DFT results

[r2SCAN meta-GGA] Fr2KBiF6 (space group Fm-3m): r2SCAN gap without the coupling = 5.38 eV
[r2SCAN+rVV10] Na3BaAs2 (space group Immm): energy of formation = -0.78 eV/atom
[r2SCAN+rVV10] AgTeO2F (space group P21/m): energy above hull = 134 meV/atom, cohesive energy = 3.50 eV/atom, density = 6.09 g/cm³, formation energy with spin-orbit coupling = -1.039 eV/atom
[r2SCAN meta-GGA] La2Ni4PdSi3 (space group P-4m2): width of hyperbolic range = 0.00 eV, mean interband ε2 from 800 to 2500 nm = 30
[r2SCAN meta-GGA] Ni5Pt7 (space group C2/m): energy of formation = -0.08 eV/atom
[r2SCAN+rVV10 shifted to the HSE06 gap] Rb2LaYTe4 (space group P2/m): refractive index at long wavelengths = 2.44, electronic permittivity = 5.94, refractive index at 589 nm = 2.73, birefringence at long wavelengths = 0.147, birefringence at 589 nm = 0.264, onset of direct absorption at 1 per μm = 2.68 eV
[r2SCAN meta-GGA] Ba4RhSb (space group C2/c): net moment = 0.06 μB/atom
[r2SCAN meta-GGA] CdBeO2 (space group I-42d), (101) facet, terminated by half a layer of O, with Cd beneath, from the bulk band edges: surface ionization energy = 5.64 eV
[r2SCAN meta-GGA] K12Ga5Ge7H41 (space group Pm): energy to give off H2 = 0.19 eV per molecule
[r2SCAN+rVV10] AgOs2F12 (space group P-1): net moment = 0.33 μB/atom
[r2SCAN meta-GGA] CaZrAs (space group I4/mmm): colour CIELAB (L*) = 66, colour CIELAB (a*) = -2, colour CIELAB (b*) = 6, colour CIELAB (C*) = 7
[r2SCAN+U] Cs2KTiF6 (space group Immm): density = 4.11 g/cm³
[DFT (PBEsol)] ZnAlBO4 (space group I-4), at 12 GPa: volume = 9.4 Å³/atom
[r2SCAN+rVV10] amorphous Ga11Te89 (remark: a learned potential made the glass): harmonic heat capacity (500 K) = 0.204 J/(g K), harmonic heat capacity (600 K) = 0.204 J/(g K)
[r2SCAN+rVV10] LaO(O3) (space group Pmn21): volume = 14.0 Å³/atom
[r2SCAN meta-GGA] Y5Ag2Si2 (space group Cmce): states at the Fermi level per eV per atom of its element (Y 4d) = 0.92, states at the Fermi level per eV per atom of its element (Ag 4d) = 0.043, states at the Fermi level per eV per atom of its element (Si 3p) = 0.28
[r2SCAN meta-GGA] InGa5N3As3 (space group Pmm2): density = 5.880 g/cm³, mean distance to the nearest neighbour = 2.120 Å, lattice constant a = 3.641 Å, lattice constant b = 11.11 Å, lattice constant c = 5.098 Å, mean distance from the N site to its 4 nearest neighbours = 2.099 Å
[r2SCAN meta-GGA] TiRuO4 (space group Cmmm): mean Bader charge (Ti) = 2.36 e, mean Bader charge (Ru) = 1.94 e, mean Bader charge (O) = -1.08 e
[r2SCAN meta-GGA] α-lead fluoride: bulk over shear modulus = 3.04, longitudinal sound speed = 2.96 km/s, transverse sound speed = 1.42 km/s, mean sound speed = 1.59 km/s, Debye temperature = 188 K, minimum lattice thermal conductivity = 0.51 W/(m K); vs expt.: PbF2 (Fm-3m): mean speed of sound = 1.94 km/s (Debye-model mean phonon velocity); PbF2 (cubic, Fm-3m): Debye temperature = 219 K; PbF2 (fluorite, Fm-3m): longitudinal speed of sound = 3.407 km/s (298 K, Hill average of single-crystal elastic constants, resonance), transverse speed of sound = 1.7 km/s (single crystal, 298 K, Hill average of single-crystal constants, resonance)
[r2SCAN meta-GGA] Ca5Au2Zn (space group I4/mcm): states at Fermi level with spin-orbit coupling = 0.69 per eV per atom
[r2SCAN meta-GGA] KH2PO4 (space group P2/c): energy above hull = 34 meV/atom, cohesive energy = 4.46 eV/atom, density = 2.23 g/cm³; vs expt.: KH2PO4 (phase not stated): density = 2338 kg/m³ (single crystal, tetragonal -42m)
[HSE06 hybrid DFT] Mg6SbAsN2 (space group Fm-3m): calculated band gap = 1.87 eV
[r2SCAN with HSE06 band edges] silicon oxide phosphate (space group R-3), F at the O position (F(O)), site 18f at 0.06 0.21 0.96, in the growth that favours it most: formation energy with Fermi level in mid gap = 1.35 eV
[r2SCAN+U] LiCuPdF6 (space group Pc): mean Bader charge (Li) = 0.92 e, mean Bader charge (Cu) = 1.46 e, mean Bader charge (Pd) = 1.63 e, mean Bader charge (F) = -0.67 e
[HSE06 hybrid DFT] NaAgZrTe3 (space group P21/m): calculated least direct gap = 0.60 eV, calculated band gap with spin-orbit coupling = 0.36 eV, calculated least direct gap with spin-orbit coupling = 0.46 eV
[r2SCAN+rVV10] hafnium tetrachloride (space group C2/c): energy of formation = -2.17 eV/atom; vs expt.: HfCl4 (P2/c): formation enthalpy = -991.6 kJ/mol
[r2SCAN+rVV10] GdBiOSe2 (space group P4/nmm): mean electron mass = 0.20 m_e
[r2SCAN meta-GGA] Sr3CuTa2O9 (space group C2/m): distance to the next valence band of its spin = 0.54 eV
[r2SCAN meta-GGA] Gd2GaGe (space group Amm2): energy of formation = -0.88 eV/atom
[DFT (PBEsol)] Mo2CuRuNi2Ga2 (space group C222): volume = 13.0 Å³/atom
[r2SCAN with the gap of HSE06, with independent particles] PZT 75/25 (space group I4mm): film's extinction coefficient k at 248 nm = 0.48, film's refractive index n at 248 nm = 3.24
[r2SCAN meta-GGA] hexagonal perovskite RbMgH3 (space group P63/mmc): energy above hull = 0.0 meV/atom, cohesive energy = 2.23 eV/atom, density = 2.63 g/cm³